Computed values

Calculations on GaAl₂BAs₄ in R3m with r²SCAN yield a lattice constant a of 3.871 Å and a lattice constant c of 38.13 Å.

With r²SCAN, we obtain for crystalline NbC on amorphous HfSiO4 (remark: a learned potential made the glass) a work function of the parted electrode of 3.689 eV and a unrelaxed work of separation of 1.141 J/m².

With PET-MAD-S 1.6 (machine-learned potential), we obtain for Mg₂LaPtGa in I4mm a lowest optical phonon at the zone centre (negative if imaginary) of 60.76 cm⁻¹.

With r2SCANh, we obtain for orthorhombic LaFeO₃ (after r2SCAN+U structural relaxation) a calculated least direct gap of 3.12 eV.

Calculations on Pb₃Sn₂SeTe₄ in I4mm (at 6 GPa) with r²SCAN (remark: without LO-TO splitting) yield a top optical phonon of 137 cm-1.

Calculations on an Asᵢ center in zircon-type HfSiO₄ (growth conditions giving the lowest defect formation energy) with r2SCAN with HSE06 band edges (remark: further charges may be stable) yield a formation energy with Fermi level at valence band top (charge +4) of -3.28 eV, a formation energy with Fermi level at valence band top (charge +2) of 1.66 eV, a formation energy with Fermi level at valence band top (charge +1) of 4.79 eV and a formation energy with Fermi level at valence band top (charge 0) of 8.88 eV.

Calculations on La₃GeN in P4/mbm with r2SCAN+rVV10 yield a net moment of 0.18 μB/atom.

With a test of r2SCAN+U's magnetic order (no splitting calculated), we obtain for Ge₂MoO₆ in C2/c (remark: not an altermagnet) a mean altermagnetic splitting in HSE06 of 0.000 eV.

Calculations on ZrSn₂C₃ in Imm2 with GGA-PBEsol yield a volume of 16.1 Å³/atom.

Calculations on a (100) slab of La₅Ni₆In₁₁ in Cmmm (outermost layer half a plane of Ni, subsurface LaIn₅) with r²SCAN yield a work function of 3.82 eV.

With r²SCAN, we obtain for RhBiSb in P2₁/c a mean Bader charge (Rh) of -0.56 e, a mean Bader charge (Bi) of 0.30 e and a mean Bader charge (Sb) of 0.26 e.

With r²SCAN, we obtain for bixbyite In₂O₃ in Ia3̄ (remark: without LO-TO splitting) a top optical phonon of 620 cm-1. In the lab, it shows a highest zone-centre phonon of 636.2 cm⁻¹ (cubic bixbyite, single crystal, 10 K, Raman spectroscopy).

Calculations on Mg₃CdO₄ in P3m1 (same cell size and shape as Mg₃ZnO₄) with LDA yield a calculated smallest direct gap of 1.248 eV.

Calculations on K₂Hf₃O₆(O₂) in P2₁/m with r2SCAN0 yield a static permittivity of 8.2.

With r²SCAN, we obtain for amorphous SiO₂/predominantly crystalline HfO₂ with an oxide layer of 50% silver and 50% germanium (remark: a learned potential made the glass) a threshold shift of -0.768 V, an added thickness of 2.329 Å and an energy per cation from its crystalline oxide of 0.107 eV.

With r²SCAN, we obtain for Pd₈Ga₂Ge in Immm a plasma frequency of 4.69 eV, a rms Fermi velocity of 5.98 ×10⁵ m/s, a resistivity times mean free path of 14.1 ×10⁻¹⁶ Ω m², a lowest plasma frequency of 4.31 eV, a highest plasma frequency of 4.89 eV and a resistivity times mean free path along best axis of 12.5 ×10⁻¹⁶ Ω m².